Simulation summary

With G₀W₀@r2SCAN, plus r2SCAN's shift by spin-orbit coupling, we obtain for Na2SrGeS4 in R3c (on the r2SCAN structure) a theoretical least direct gap of 4.68 eV. As measured, Na2SrGeS4 (R3c) has an optical gap of 3.8 eV (at an unstated temperature, from the absorption edge).
With r2SCAN meta-GGA, we obtain for Ba2InGaO5 in Imma a powder d of 0.00 pm/V and a largest d with pump and harmonic polarised alike of 0.00 pm/V.
Calculations on K2ZnPbO4 in P2/m with HSE06 hybrid DFT yield an energy of formation of -1.22 eV/atom.
Calculations on TiNb2Ga in P42/mmc (lattice fixed to that of TiNb2Sn) with HSE06 hybrid DFT yield a theoretical band gap of 0.00 eV.
With r2SCAN meta-GGA, we obtain for La impurity on the Ni site at the interface between NiSi0.5Ge0.5(010) and Si0.5Ge0.5(001) (incorporated dose: 1.62x10^14 at/cm2) (remark: another sort of site lies lower; a nearly equal site gives another shift; an idealized interface; this method failed its lab check) an electron barrier of 0.55 eV and a hole barrier of 0.05 eV.
With r2SCAN+rVV10+SOC, we obtain for AgAuSn2 in P4/mmm (remark: doubtful) a mean Fermi velocity of 8.873 10⁵ m/s.
With GAM, we obtain for neutral interstitial H (H_i) in CdSn5Te6 in C2/m (relative to the pure elements, supercell of 36 atoms) (remark: doubtful: it includes the strain energy of another functional's geometry) a defect formation energy of 1.21 eV.
Calculations on HfTiAs2Te2 in Imm2 with r2SCAN meta-GGA yield an energy of formation of -0.82 eV/atom.
Calculations on Zr2Ni3Si4 in Cmce with r2SCAN meta-GGA (remark: metallic, and in good metals electrons carry most of the heat) yield a bulk over shear modulus of 1.77, a longitudinal sound speed of 7.10 km/s, a transverse sound speed of 4.03 km/s, a mean sound speed of 4.48 km/s, a Debye temperature of 560 K and a minimum lattice thermal conductivity of 1.5 W/(m K).
Calculations on FeCo5Ga4 in R-3m with r2SCAN meta-GGA yield a density of 9.01 g/cm³, an energy above competing phases of 13 meV/atom, a cohesive energy of 4.17 eV/atom and a states at Fermi level of 0.29 per eV per atom.
Calculations on Mg(OH)F in P212121 with r2SCAN + spin-orbit coupling yield a valence spin splitting of 8 meV and a conduction spin splitting of 0.00 meV.
With r2SCAN meta-GGA, we obtain for NbFeC in P4/nmm a largest atomic moment of 2.67 μB, a magnetisation of 0.00 T, a size of the spin polarisation at Fermi level of 0.00 % and a lead of parallel spins over the best other order of -5 meV per magnetic atom.
With r2SCAN+DMFT at 600 K with a fixed double counting, we obtain for ScCoRhSn in F-43m (double counting: fixed, bands: r2scan, kelvin: 600) a magnetic ions' share of the states at the poorer edge of the gap by DMFT, taken as 0 if there is no gap or a wide band sets it of 0.00 %.
With r2SCAN meta-GGA, we obtain for Nd2W2O7(TeO3)2 in P-1 a mean Bader basin volume (Nd) of 16.1 Å³, a mean Bader basin volume (W) of 9.3 Å³, a mean Bader basin volume (Te) of 17.5 Å³ and a mean Bader basin volume (O) of 13.8 Å³.
Calculations on HfTiNb4 in C2/m (superlattice with a 2 + 2 repeat) with BLYP (remark: doubtful: it includes the strain energy of another functional's geometry) yield an energy of formation of 0.05 eV/atom.
With DFT-LDA, we obtain for a (100) thin film of Ti2C (thickness t ≈ 10 Å) a density of states within about 0.2 eV of the Fermi level of 0.921 states/eV per atom.